Task: estimate the r²SCAN result for Ga3BP4 in Amm2.
Answer: V/N 19.0 Å³/atom

Task: estimate the HSE06 result for the N vacancy in C9H5CrNO4 in P2_1/c.
Answer: (−1/0) acceptor level above the valence band 1.88 eV and (−1/0) acceptor level below the conduction band 0.82 eV

Q: What does r²SCAN give for Cu6TeSe2 in C2/c?
A: The computed Eg is 0.15 eV.

Task: estimate the r²SCAN result for Hf3Ti2Ga3 in P6_3/mcm.
Answer: closest Ti–Ti contact distance 2.72 Å and Hf–Ga nearest-neighbor distance 2.73 Å

Q: What does r²SCAN+rVV10 give for Ag2CdSnSe3S in Cm?
A: The second-order elastic constant C44 is 14.5 GPa, the second-order elastic constant C55 is 17.1 GPa, the second-order elastic constant C66 is 5.9 GPa, the second-order elastic constant C15 is 0.5 GPa, the second-order elastic constant C25 is 1.5 GPa and the second-order elastic constant C35 is 1.2 GPa.

Q: What does r²SCAN give for MoNi in P2_1/m?
A: The 4d orbital population per Mo atom (occupied states) is 5.3, the DOS-weighted average of E − EF over occupied Mo 4d states is -2.83 eV, the 3d orbital population per Ni atom (occupied states) is 8.8 and the DOS-weighted average of E − EF over occupied Ni 3d states is -2.24 eV.

Q: What does r²SCAN shifted to the HSE06 gap give for Na3Y3ZrS8 in R-3m?
A: The real part of the refractive index at 589 nm with the electric field perpendicular to c is 2.48 and the index of refraction along c at a wavelength of 589 nm is 2.27.

Q: What does r²SCAN give for Nb2P4O15 in P21?
A: The Psp is 0.5 μC cm⁻², the upper bound on the polarization switching barrier is 1.2 meV per atom, the polar well depth ΔE per atom (upper bound) is 1.2 meV per atom and the energy difference ΔE (non-polar reference minus polar structure) is 1.2 meV per atom.

Task: estimate the r²SCAN result for BaHfN2 in I-42d.
Answer: average electron effective mass 1.30 m_e

Q: What does an estimate of Ce³⁺'s light (r²SCAN+U ΔSCF and a learned potential's force constants) give for NaGdF4 in P1?
A: The estimated Stokes shift for trivalent cerium is 0.25 eV and the predicted full width at half maximum of each of the two Ce³⁺ emission sub-bands at 300 K is 197 meV.

Q: What does HSE06 give for MgMnTaO6 in P4_2nm?
A: The largest sphere-integrated Mn moment magnitude is 2.54 μ_B and the largest sphere-integrated O moment magnitude is 0.34 μ_B.

Q: What does r²SCAN give for C18H15BrO3 in P2_1?
A: The r2SCAN band gap without spin-orbit coupling is 2.96 eV.

Q: What does r²SCAN give for AgMgRhF6 in P-31c?
A: The second-order elastic constant C11 is 103 GPa, the second-order elastic constant C12 is 57.9 GPa, the second-order elastic constant C13 is 44.4 GPa, the second-order elastic constant C33 is 54.6 GPa, the second-order elastic constant C44 is 17.0 GPa and the second-order elastic constant C15 is 4.8 GPa.

Task: estimate the LDA result for a (1 0 0) slab of Y3Pd in Pnma (t_film = 10.4 Å) (remark: doubtful: it includes the strain energy of another functional's geometry).
Answer: surface energy γ 1.44 J m⁻²

Q: What does HSEsol give for KNiGaF6 in P312 (magnetic moments in a 120° spiral)?
A: The computed Eg is 6.40 eV.

Q: What does PBEsol give for K2MnS2 in Ibam (+0.75% uniaxial strain along [100])?
A: The orientationally averaged effective hole mass (harmonic average) is 0.943 m_e, the highest spin magnetic moment among all atomic sites is 4.058 μ_B, the energy difference ΔE with respect to the unstrained lattice is 0.029 meV per atom and the longitudinal stress in uniaxial tension (+) or compression (−) is 0.168 GPa.
Measurements on unstrained K2MnS2 (orthorhombic K2MnS2 type, Ibam) find an ordered moment of 2.279 μB (single crystal, for Mn, 4 K, single-crystal neutron diffraction).

Q: What does r²SCAN give for PtSc6O12 in R-3?
A: The mean Bader effective charge QB of Pt is 2.01 e, the mean Bader effective charge QB of Sc is 2.11 e and the mean Bader effective charge QB of O is -1.22 e.

Q: What does r²SCAN give for Cd3BeS4 in P-43m?
A: The 4d orbital population per Cd atom (occupied states) is 10, the centre of gravity of the occupied Cd 4d states with respect to the top of the valence band is -7.52 eV, the 3p orbital population per S atom (occupied states) is 5.1 and the centre of gravity of the occupied S 3p states with respect to the top of the valence band is -2.07 eV.

Q: What does r²SCAN+rVV10 give for ScAg3GaBi3 in Pm?
A: The enthalpy of formation is -0.16 eV atom⁻¹.

Q: What does r²SCAN and r²SCAN+rVV10 give for beta-GeS2?
A: The static εr is 6.5.

Task: estimate the r²SCAN+rVV10 result for Ba2Sr2Sb2O in I4/mmm.
Answer: hydrostatic pressure coefficient of the energy gap -50.7 meV/GPa, computed ∂Eg/∂(ln V) 2.18 eV, computed logarithmic volume derivative of the minimum direct bandgap 2.18 eV and bulk modulus of elasticity 43.0 GPa

Q: What does r²SCAN+rVV10 give for SrCaP2 in P-62m?
A: The hydrostatic pressure coefficient of the energy gap is 1.4 meV/GPa, the computed ∂Eg/∂(ln V) is -0.08 eV, the computed logarithmic volume derivative of the minimum direct bandgap is 0.34 eV and the bulk modulus of elasticity is 53.9 GPa.

Q: What does r²SCAN give for K2Np3O8(TeO3)2 in P-1?
A: The V/N is 16.9 Å³/atom.

Q: What does r²SCAN+rVV10 give for Ca2PI in R-3m?
A: The average on-site force constant of Ca is 76 N/m, the average on-site force constant of P is 109 N/m and the average on-site force constant of I is 39 N/m.

Q: What does r²SCAN+U give for Ca3MgFe2(CO3)6 in P-1 (temp. 300 K)?
A: The phonon thermal conductivity along the a axis is 4.2 W m⁻¹ K⁻¹, the lattice thermal conductivity along the b axis is 4.1 W m⁻¹ K⁻¹ and the lattice thermal conductivity along [001] is 3.4 W m⁻¹ K⁻¹.

Task: estimate the r²SCAN result for LaNi2SnGe in P4/nmm.
Answer: ρ 8.01 g/cc

Q: What does r²SCAN give for Sc2TeO6 in P4_2/mnm?
A: The ab-plane hole mass is 1.9 m_e and the mh* (∥ c) is 2.1 m_e.

Task: estimate the PBEsol result for VPt2Al in Fm-3m.
Answer: V/N 14.5 Å³/atom

Q: What does r²SCAN give for PdSe in R3m?
A: The unscreened free-carrier plasma energy ħω_p is 3.56 eV, the unscreened plasma energy (minimum over polarisation directions) is 2.16 eV, the lowest plasmon energy is 3.89 eV, the optical transparency window width ΔE above the plasmon is 0.00 eV, the Q_LSP (−ε′/ε″) at 633 nm is 0.30 and the solar absorptance at zero transmittance is 40 %.

Task: estimate the r²SCAN and HSE06 result for CoAl2Cr3S8 in R3m (remark: signs depend on the cell's orientation).
Answer: piezoelectric stress constant (e15) 0.27 C/m², piezoelectric stress constant (e22) -0.02 C/m², piezoelectric stress constant (e31) -0.09 C/m² and piezoelectric stress constant (e33) -0.20 C/m²

Q: What does PBEsol give for NiCdGa in Amm2 (remark: without LO-TO splitting)?
A: The ω_max(Γ) is 282 1/cm.

Task: estimate the r²SCAN result for Rb2Re3S6 in C2/c.
Answer: mean Bader effective charge QB of Rb 0.83 e, mean Bader effective charge QB of Re 1.00 e and mean Bader effective charge QB of S -0.77 e